Simulation summary

formula & symmetry & system & functional & result & experimental value \\
\hline
boron nitride (BN) & #216 & - & DFT-PBE & average linear thermal expansion coefficient at 300 K 1.804 10⁻⁶/K; Grüneisen constant γ at 300 K 0.871; isobaric heat capacity at 300 K 16.586 J/(mol K); entropy at 298.15 K 6.854 J/(mol K) & linear thermal expansion coefficient = 3.4 10⁻⁶/K (cubic, ceramic, 298 to 773 K), heat capacity = 16.03 J/(mol K) (c-BN (zincblende), 300 K); BN (phase not stated): standard entropy = 14.81 J/(mol K) (298.15 K) \\
LiRuAl2 & #225 & - & DFT-PBEsol & lowest zone-centre optic mode frequency (negative when imaginary) 231.0 cm^-1; average linear thermal expansion coefficient at 300 K 10.41 10⁻⁶/K; Grüneisen constant γ at 300 K 1.537; isobaric heat capacity at 300 K 87.28 J/(mol K); entropy at 298.15 K 92.92 J/(mol K) & - \\
CsCl-type YTl & Pm-3m & - & DFT-PBEsol & average linear thermal expansion coefficient at 300 K 16.71 10⁻⁶/K; Grüneisen constant γ at 300 K 1.934; isobaric heat capacity at 300 K 51.38 J/(mol K); entropy at 298.15 K 99.12 J/(mol K) & - \\
Sr2Bi & #139 & - & DFT-PBEsol & lowest zone-centre optic mode frequency (negative when imaginary) 46.73 cm^-1; average linear thermal expansion coefficient at 300 K 20.16 10⁻⁶/K; CTE perpendicular to c at 300 K 23.82 10⁻⁶/K; linear thermal expansivity along c at 300 K 12.85 10⁻⁶/K; Grüneisen constant γ at 300 K 1.500; isobaric heat capacity at 300 K 75.81 J/(mol K) & - \\
MgOsGe2 & #63 & - & r2SCAN, harmonic & high-to-low edge ratio of the lowest-lying vibrational band gap at the r2SCAN level (1 if no gap opens) 1; zero-point energy (ZPE) calculated with r2SCAN 34.8 meV per atom; harmonic vibrational entropy at 298 K from r2SCAN 121.2 J/(mol K) & - \\
Ta3NTe3 & #176 & element: Te & a learned potential, harmonic, at constant volume, on a structure that the potential relaxed and DFT didn't & harmonic phonon heat capacity at 298 K calculated with a machine-learned potential 163.8 J/(mol K) & - \\
zircon-type erbium orthophosphate (ErPO4) & - & - & PBEsol, harmonic, at constant volume & PBEsol harmonic phonon heat capacity C_V at 298 K 100.2 J/(mol K) & - \\
La5Ru3Al2 & #199 & - & PBEsol, quasi-harmonic to first order, at constant pressure, with the electrons' part, if any & isobaric heat capacity C_p at 300 K (PBEsol) 248 J/(mol K) & - \\
defect chalcopyrite HgAl2S4 & - & - & PET-OMAD-S (machine-learned potential) & average linear thermal expansion coefficient at 300 K 7.932 10⁻⁶/K; Grüneisen constant γ at 300 K 0.575; isobaric heat capacity at 300 K 152.60 J/(mol K); entropy at 298.15 K 204.33 J/(mol K) & - \\
A15 V3Ge & #223 & - & PET-OMAD-S (machine-learned potential) & lowest zone-centre optic mode frequency (negative when imaginary) 136.5 cm^-1; average linear thermal expansion coefficient at 300 K 10.24 10⁻⁶/K; Grüneisen constant γ at 300 K 1.821; isobaric heat capacity at 300 K 93.60 J/(mol K); entropy at 298.15 K 110.84 J/(mol K) & standard entropy = 114.4 J/(mol K) (cubic, 298 K) \\
OsTe2 & Pa-3 & - & DFT-PBEsol & lowest zone-centre optic mode frequency (negative when imaginary) 97.67 cm^-1; average linear thermal expansion coefficient at 300 K 6.189 10⁻⁶/K; Grüneisen constant γ at 300 K 1.524; isobaric heat capacity at 300 K 71.88 J/(mol K); entropy at 298.15 K 100.35 J/(mol K) & - \\
magnesium germanium nitride (MgGeN2) & #122 & - & DFT-PBEsol & lowest zone-centre optic mode frequency (negative when imaginary) 249.5 cm^-1; mean electronic dielectric constant ε_∞ 5.098; average linear thermal expansion coefficient at 300 K 3.864 10⁻⁶/K; Grüneisen constant γ at 300 K 0.745; isobaric heat capacity at 300 K 69.48 J/(mol K); entropy at 298.15 K 58.80 J/(mol K) & - \\
InAl2N3 & #156 & - & PET-OMAD-S (machine-learned potential) & lowest zone-centre optic mode frequency (negative when imaginary) 106.4 cm^-1; average linear thermal expansion coefficient at 300 K 3.457 10⁻⁶/K; CTE perpendicular to c at 300 K 4.534 10⁻⁶/K; linear thermal expansivity along c at 300 K 1.301 10⁻⁶/K; Grüneisen constant γ at 300 K 0.746; isobaric heat capacity at 300 K 102.84 J/(mol K) & - \\
NbSiSb & #129 & element: Sb & a learned potential, harmonic, on a structure that the potential relaxed and DFT didn't & MLIP ratio of the top to the bottom of the first phonon gap (1 if gapless) 1; MLIP zero-point energy E_ZPE 41.9 meV per atom; MLIP vibrational entropy S_vib at 298 K 78.9 J/(mol K); Sb phonon band center (MLIP) 151 cm^-1; √⟨u²⟩ per Cartesian direction for Sb at T = 298 K (machine-learned force field) 0.060 Å & - \\
Y3Cu3Sb4 & #220 & - & r2SCAN, harmonic & harmonic vibrational entropy at 298 K from r2SCAN 379 J/(mol K); r2SCAN minimum phonon frequency ω_min over cell-doubling modes (< 0 if imaginary) 58 cm^-1; highest zone-centre mode frequency from r²SCAN, neglecting LO–TO splitting 204 cm^-1; average phonon frequency ⟨ω⟩ calculated with r2SCAN 133 cm^-1; zero-point energy (ZPE) calculated with r2SCAN 24.8 meV per atom; phonon ω_min (r2SCAN, negative if imaginary, else 0) 0 cm^-1 & - \\
B2 NiAl & Pm-3m & - & DFT-PBEsol & average linear thermal expansion coefficient at 300 K 11.77 10⁻⁶/K; Grüneisen constant γ at 300 K 1.926; isobaric heat capacity at 300 K 45.90 J/(mol K); entropy at 298.15 K 51.46 J/(mol K) & linear thermal expansion coefficient = 15.1 10⁻⁶/K (B2 (CsCl type)), heat capacity = 45.9 J/(mol K) (300 K), standard entropy = 54.1 J/(mol K) (cubic, 298 K) \\